Formula  Symmetry  System  Functional  Remark  Result  measured
non-crystalline Ge$_{35}$S$_{35}$Te$_{30}$  -  -  r2SCAN+rVV10  a learned potential made the glass  vibrational entropy at 300 K 4.58 k_B per atom; E$_{ZPE}$ 31.7 meV per atom  -
thortveitite-type Cd$_2$V$_2$O$_7$  -  -  DFT-r2SCAN  -  α$_V$/3 (300 K) 3.608 ppm/K; Grüneisen parameter at 300 K 0.453; C$_p$ at 300 K 208.3 J/(mol K); 298.15 K entropy 250.1 J/(mol K)  heat capacity = 223 J/(mol K) (320 K, differential scanning calorimetry)
Cu$_5$MoCl$_{12}$  C2/m  -  r2SCAN+U+rVV10  -  E above hull 15 meV per atom; density of states at the Fermi level 0.32 per eV per atom; unenhanced Sommerfeld coefficient γ 13.5 mJ/(mol K²); mass density 3.66 g/cm^3  -
CaRhFeAsP  Imm2  +2.25% shear strain between [010] and [001]  PBEsol+DMFT  -  Sommerfeld coefficient 8.140 mJ/(mol K²)  -
Sc$_2$MoO$_6$  P321  -  r2SCAN, harmonic  -  ratio of upper to lower edge energy of the lowest-energy phonon gap with the r2SCAN meta-GGA (taken as 1 if gapless) 1.01; r2SCAN zero-point vibrational energy 70.0 meV per atom; vibrational entropy S$_{vib}$ at 298 K (r2SCAN) 158.4 J/(mol K)  -
MgZn2-type ScRu$_2$  -  -  DFT-r2SCAN  -  heat capacity at 50 K and constant volume 20.4 J/(mol K); heat capacity at 100 K and constant volume 48.0 J/(mol K); heat capacity at 200 K and constant volume 66.0 J/(mol K); heat capacity at 298 K and constant volume 70.5 J/(mol K); heat capacity at 600 K and constant volume 73.8 J/(mol K); heat capacity at 1000 K and constant volume 74.4 J/(mol K)  -
FeAl$_2$Se$_3$S  P1  -  DFT-r2SCAN  -  entropy of lattice vibrations at 50 K 25.2 J/(mol K); entropy of lattice vibrations at 100 K 72.8 J/(mol K); entropy of lattice vibrations at 200 K 154.7 J/(mol K); entropy of lattice vibrations at 298 K 214.2 J/(mol K); entropy of lattice vibrations at 600 K 329.0 J/(mol K); entropy of lattice vibrations at 1000 K 416.5 J/(mol K)  -
Y$_2$Rh$_2$Cu  Immm  -  DFT-r2SCAN  -  E above hull 27 meV per atom; atomisation energy per atom 5.28 eV per atom; density of states at the Fermi level 0.52 per eV per atom; unenhanced Sommerfeld coefficient γ 6.15 mJ/(mol K²); mass density 7.71 g/cm^3  -
a-Ni$_{61}$Ta$_{29}$Si$_{10}$  -  -  DFT-r2SCAN  a learned potential made the glass  density of states at the Fermi level 0.69 per eV per atom; Sommerfeld constant from the bare density of states 1.9 ×10⁻⁴ k_B/K per atom  -
ZrTi$_4$Ir  C2/m  -  DFT-r2SCAN  -  E above hull 59 meV per atom; atomisation energy per atom 5.64 eV per atom; density of states at the Fermi level 0.89 per eV per atom; unenhanced Sommerfeld coefficient γ 12.60 mJ/(mol K²); mass density 7.60 g/cm^3; formation energy with SOC -0.383 eV per atom  -
amorphous La59Ta31Zr5Te5 oxide  -  -  r2SCAN+rVV10  a learned potential made the glass  vibrational entropy at 300 K 2.85 k_B per atom; E$_{ZPE}$ 59.3 meV per atom  -
YMg$_4$Rh$_5$  P4/mmm  -  DFT-r2SCAN  -  E above hull 30 meV per atom; atomisation energy per atom 4.35 eV per atom; density of states at the Fermi level 0.43 per eV per atom; unenhanced Sommerfeld coefficient γ 10.0 mJ/(mol K²); mass density 7.37 g/cm^3  -
YZrPt  Pnma  -  DFT-r2SCAN  -  E above hull 0.0 meV per atom; atomisation energy per atom 6.13 eV per atom; density of states at the Fermi level 0.78 per eV per atom; unenhanced Sommerfeld coefficient γ 5.55 mJ/(mol K²); mass density 9.07 g/cm^3; formation energy with SOC -0.978 eV per atom  -
GeSiO$_4$  I-4  -  r2SCAN, quasi-harmonic to first order, at constant pressure, with the electrons' part, if any  -  r2SCAN-calculated heat capacity Cp at 300 K 96.6 J/(mol K)  -
half-Heusler MgPdSb  F-43m  -  DFT-r2SCAN  -  E above hull 0.0 meV per atom; atomisation energy per atom 3.45 eV per atom; density of states at the Fermi level 0.40 per eV per atom; unenhanced Sommerfeld coefficient γ 2.85 mJ/(mol K²); mass density 6.72 g/cm^3; formation energy with SOC -0.664 eV per atom  -
Co$_3$Ru  P-6m2  -  PBEsol+DMFT  -  Sommerfeld coefficient 47.80 mJ/(mol K²)  -